crystal  space group  method  result  lab value
modified-fluorite ruthenia (RuO2)  -  PBEsol+DMFT  electronic specific heat coefficient 9.489 mJ/(mol K²)  RuO2 (P42/mnm): Sommerfeld coefficient 5.13 mJ/(mol K²) (from 1.1 to 10 K, from the heat capacity, on a single crystal)
TaTiTbN$_4$  Pnma  PET-OMat, harmonic, at constant volume, on a structure that the potential relaxed and DFT didn't  lattice specific heat C$_v$ at 298 K (harmonic phonons, ML potential) 132.3 J/(mol K)  -